Simulation summary

According to HSE06+D3, ZnAl2S4 (P-3m1) has a volume of 19.3 Å³ per atom. Experiment gives ZnAl2S4 (Fd-3m) a volume of 17.88 Å³/atom (diffraction).
At the r2SCAN level, Ra₂PoF₈ (Imm2) shows a volume of 16.1 Å³ per atom.
According to HSE06, B2 VRu (Pm-3m) (at 16 GPa) has a volume of 12.5 Å³ per atom. When VRu (Pm-3m) at ambient pressure is measured, the volume is 13.37 Å³/atom (diffraction).
At the r2SCAN level, In₄CdAl₃La₄Mg₄ (P4̄3m) shows a volume of 25.4 Å³ per atom.
At the r2SCAN level, ZnNiSc₃ (Cmcm) shows a volume of 18.6 Å³ per atom.
At the MACE-MPA-0 (machine-learned potential) level, chalcopyrite SnCdAs₂ (-1% [100] uniaxial strain) shows a volume of 29.3 Å³ per atom.
According to r2SCAN, CuNbGe (Pnma) has a volume of 14.7 Å³ per atom.
At the PET-OMAD-S (machine-learned potential) level, Y₂InSc₄N₇ (R3̄m) (pressurized to 4.5 GPa) shows a volume of 11.9 Å³ per atom.
At the HSE06 level, chalcopyrite CuGaS2 (I-42d) (-2% uniaxial strain along [110]) shows a volume of 18.7 Å³ per atom. In experiments on unstrained CuGaS2 (I-42d), the volume is 18.75 Å³/atom (diffraction).
According to TM, Ni₃ZnY₂ (R3̄m) has a volume of 15.7 Å³ per atom.
According to r2SCAN, CuRhLaP₂ (I4̄m2) has a volume of 16.6 Å³ per atom.
At the r²SCAN+rVV10 level, a random alloy of Pb0.486Ba0.514Se (Fm-3m) shows a volume of 32.6 Å³ per atom.